DFT results

## Rb2NaSbCl6 (P21/c)
r²SCAN+rVV10 results
band centre from the valence band top (filled shells, Cl 3p): -2.15 eV

## K<sub>2</sub>MnSi<sub>4</sub>O<sub>10</sub> (P-1)
r²SCAN+U results
field gradient Vzz (Mn): -5.11 ×10²¹ V/m²
field gradient's asymmetry (Mn): 0.53
quadrupole coupling size (Mn): 40.8 MHz
highest NQR line (Mn): 11.7 MHz

## Rh2Al8Ge (C2/m)
DFT-r2SCAN results
states at the Fermi level per eV per atom of its element (Rh 4d): 0.23
states at the Fermi level per eV per atom of its element (Al 3p): 0.19
states at the Fermi level per eV per atom of its element (Ge 4s): 0.097
states at the Fermi level per eV per atom of its element (Ge 4p): 0.23

## Li<sub>2</sub>Mg<sub>6</sub>NiCu<sub>6</sub>Sn<sub>7</sub> (R3)
DFT-r2SCAN results
density: 5.76 g/cm³
energy above competing phases: 7 meV/atom
cohesive energy: 3.13 eV/atom
states at Fermi level: 0.32 per eV per atom

## Hf<sub>5</sub>In<sub>2</sub>N<sub>3</sub> (R-3m)
PET-OMat-S (machine-learned potential) results
lowest optical phonon at the zone centre (negative if imaginary): 42.66 cm⁻¹

## Sc<sub>2</sub>GeO<sub>5</sub> (C2/c), -2% uniaxial strain along [010]
rigid-ion Morse (force field) results
volume: 12.6 Å³/atom
experiment: unstrained Sc2GeO5 (C2/c): volume = 12.69 Å³/atom (diffraction)

## tungsten-yttrium-aluminum-tantalum glass (51 at.% W, 20 at.% Y, 17 at.% Al and 12 at.% Ta)
DFT-r2SCAN results
remark: a learned potential made the glass; some cells are partly ordered; this method failed its lab check
total thermal conductivity (600 K): 8.48 W/(m K)

## thortveitite (Sc2Si2O7) (C2/m)
DFT-r2SCAN results
energy above hull: 0.0 meV/atom
cohesive energy: 6.83 eV/atom
density: 3.39 g/cm³
experiment: density = 3.39 g/cm³